{"compound": "hexagonal PbWSiN4", "space_group": "P6_3", "method": "r2SCAN", "V/N [Å^3/atom]": 16.0}
{"compound": "tetragonal Sr-Co-Pd-Ga compound Sr2CoPd3Ga4", "space_group": "P-4m2", "method": "PBEsol", "remark": "doubtful: it relaxed to a cell whose proportions differ from the given one's by over 8%", "V/N [Å^3/atom]": 19.0}
{"compound": "tetragonal V-Pd compound V2Pd3", "space_group": "I4/mmm", "method": "MACE-MPA-0 (machine-learned potential)", "V/N [Å^3/atom]": 14.6}
{"compound": "orthorhombic Hg4Se3Te", "space_group": "Amm2", "method": "LDA", "V/N [Å^3/atom]": 29.5}
{"compound": "tetragonal CuAlSnTe4 (copper aluminum tin telluride)", "space_group": "I-4", "method": "AM05", "V/N [Å^3/atom]": 30.9}
{"compound": "rock-salt zinc oxide", "system": "-0.75% axial strain in the [001] direction", "method": "PBEsol", "V/N [Å^3/atom]": 9.7, "experiment": "unstrained ZnO (P63mc): volume 11.80 Å³/atom (diffraction)"}
{"compound": "tetragonal Ta-Pt compound Ta2Pt3", "space_group": "I4/mmm", "method": "PBEsol", "V/N [Å^3/atom]": 15.7}
{"compound": "Sc2GeTe", "space_group": "R-3m", "method": "r2SCAN", "V/N [Å^3/atom]": 23.4}
{"compound": "rhombohedral Sr3SmRhO6 (strontium samarium rhodium oxide)", "space_group": "R-3c", "method": "r2SCAN", "V/N [Å^3/atom]": 14.5}
{"compound": "hexagonal Sc-Ti-Ga compound ScTi3Ga3", "space_group": "P6_3/m", "method": "r2SCAN", "V/N [Å^3/atom]": 16.8}
{"compound": "monoclinic NaAg2GeF8", "space_group": "P2/m", "method": "r2SCAN+rVV10", "V/N [Å^3/atom]": 13.9}
{"compound": "trigonal LaAlWO6 (lanthanum aluminum tungsten oxide)", "space_group": "P312", "method": "r2SCAN", "V/N [Å^3/atom]": 12.8}
{"compound": "monoclinic (C6H8N4)I2", "space_group": "C2/m", "method": "r2SCAN+rVV10", "V/N [Å^3/atom]": 12.4}
{"compound": "Sc3ZrO", "space_group": "Cm", "method": "r2SCAN", "V/N [Å^3/atom]": 19.2}
{"compound": "orthorhombic Zr-Co-Ni compound Zr2Co3Ni3", "space_group": "Pmmm", "method": "PBEsol", "V/N [Å^3/atom]": 12.5}
{"compound": "hexagonal cesium auride oxide", "space_group": "P6_3/mmc", "method": "r2SCAN+D4", "V/N [Å^3/atom]": 37.1, "experiment": "volume 37.49 Å³/atom (diffraction)"}
{"compound": "rhombohedral Rb4VF6 (rubidium vanadium fluoride)", "space_group": "R-3c", "method": "r2SCAN+U", "V/N [Å^3/atom]": 19.2}
{"compound": "tetragonal Ta-Pt compound TaPt", "space_group": "P4/mmm", "method": "LDA", "V/N [Å^3/atom]": 15.6}
{"compound": "monoclinic Sr-Cu-Sn compound SrCu2Sn2", "space_group": "C2/m", "method": "PBEsol", "V/N [Å^3/atom]": 21.7}
{"compound": "monoclinic Na4EuSi2Po6", "space_group": "C2", "method": "r2SCAN+rVV10", "V/N [Å^3/atom]": 33.0}
{"compound": "cubic Li2CuSb (lithium copper antimonide)", "space_group": "F-43m", "method": "HSEsol", "V/N [Å^3/atom]": 15.3}
{"compound": "hexagonal Mn-Fe compound MnFe3", "space_group": "P-6m2", "method": "PET-OMat-S (machine-learned potential)", "V/N [Å^3/atom]": 10.2}
{"compound": "hexagonal Sr3NBi", "space_group": "P6_3/mmc", "method": "PET-OMAD-S (machine-learned potential)", "V/N [Å^3/atom]": 28.9}
{"compound": "rhombohedral GeCl", "space_group": "R-3m", "method": "r2SCAN+D4", "V/N [Å^3/atom]": 28.3}